{"formula": "Ta2VSiC4", "sg": "P3m1, no. 156", "case": "using the Ta2NbSiC4 cell parameters", "xc": "MACE-MPA-0 (machine-learned potential)", "min. optical phonon freq. at Γ (imag. as negative) [cm-1]": 46.82}
{"formula": "CuCNS", "sg": "P63mc", "xc": "DFT-r2SCAN", "lattice parameter a [Å]": 3.785, "cell length c [Å]": 10.92, "crystal density [g/cm3]": 2.981, "average nearest-neighbor distance [Å]": 1.469, "experiment": "a = 3.85, c = 10.938 Å; CuCNS (phase not stated): density = 2.846 g/cm³"}
{"formula": "Fe5Ni7", "sg": "C2/m, no. 12", "xc": "DFT-r2SCAN", "remark": "metallic, and in good metals electrons carry most of the heat", "bulk modulus divided by modulus of rigidity": 2.90, "compressional wave velocity [km s⁻¹]": 5.76, "v_t [km s⁻¹]": 2.80, "mean sound speed [km s⁻¹]": 3.14, "Debye temperature [K]": 420, "minimum phonon thermal conductivity [W/(m·K)]": 1.3}
{"formula": "MgHfWO6", "sg": "P4_2nm, no. 102", "case": "conduction-band electrons", "xc": "HSE06 + SOC", "(S²σ/τ)_max at T = 300 K [×10¹⁰ W/(m K² s)]": 11, "(S²σ/τ)_max at T = 600 K [×10¹⁰ W/(m K² s)]": 18, "(S²σ/τ)_max at T = 900 K [×10¹⁰ W/(m K² s)]": 19}
{"formula": "Ba2Mg4GaSn3", "sg": "P-4m2, no. 115", "case": "neutral Mg vacancy defect (VMg) (site 3 of 3), supercell size: 30 atoms", "xc": "DFT-r2SCAN", "mean outward displacement of first-shell atoms from the defect site [Å]": -0.320, "maximum atomic displacement in the host lattice [Å]": 0.663}
{"formula": "La3Cu3Sb4", "sg": "I-43d", "case": "Mg on Cu's site, in the growth that favours it most", "xc": "r²SCAN with HSE06 band edges", "E_form at the VBM (q = +1) [eV]": 1.02, "E_form at the VBM (q = 0) [eV]": 1.55}
{"formula": "Hf0.76Zr0.17Y0.07O0.843N0.748 glass", "xc": "r²SCAN with HSE06's shift", "remark": "a learned potential made the glass", "calculated Tauc bandgap E_g [eV]": 3.129, "n (λ = 633 nm)": 2.478}
{"formula": "UNb2O7", "sg": "Cmcm, no. 63", "xc": "r²SCAN+U", "shear elastic modulus [GPa]": 60.0, "Young's modulus E [GPa]": 163, "Poisson's coefficient ν": 0.36, "crystal density [g/cm3]": 6.82, "bulk modulus of elasticity [GPa]": 193, "A^U": 1.2}
{"formula": "tetragonal SnF4(001) contacted by face-centered cubic Ag(100), coincidence cell 2", "xc": "r²SCAN+rVV10 with HSE06 band edges", "remark": "this method failed a lab check: a barrier's change between two metals on one substrate", "Schottky barrier height for electrons [eV]": 0.0345, "Schottky barrier height for holes [eV]": 5.51}
{"formula": "HfS2", "sg": "Fd-3m", "case": "P on S's site, in the growth that favours it most", "xc": "r²SCAN with HSE06 band edges", "remark": "further charges may be stable", "defect formation enthalpy with the Fermi energy at midgap [eV]": 1.66}
{"formula": "MnAu6Ga", "sg": "C2/m, no. 12", "xc": "DFT-r2SCAN", "resistivity–mean free path product along the worst axis [×10⁻¹⁶ Ω m²]": 16.6, "current spin polarisation P [%]": 36}
{"formula": "MgCoGe2O6", "sg": "P2_1/c, no. 14", "xc": "r²SCAN+U", "maximum spin moment within an atomic sphere [μB]": 2.61, "total energy of the lowest non-AM ordering minus that of the lowest AM ordering [meV per magnetic atom]": -3.2}
{"formula": "Hf2N2S", "sg": "P-3m1", "xc": "DFT-r2SCAN", "Hf-projected mean phonon frequency [cm-1]": 152, "N-projected mean phonon frequency [cm-1]": 565, "S-projected mean phonon frequency [cm-1]": 232}
{"formula": "Ni6RuPt5", "sg": "Immm, no. 71", "xc": "DFT-r2SCAN", "mean Ni Bader volume [Å^3]": 10.0, "mean Ru Bader volume [Å^3]": 14.0, "mean Pt Bader volume [Å^3]": 16.5}
{"formula": "La11Ni4Zn9", "sg": "Cmmm, no. 65", "xc": "DFT-r2SCAN", "calculated bandgap [eV]": 0.00}
{"formula": "Mg2Sc2Ag3", "sg": "R-3m, no. 166", "case": "(0001) surface, 21.3 Å slab", "xc": "DFT-PBEsol", "calculated bandgap [eV]": 0.00}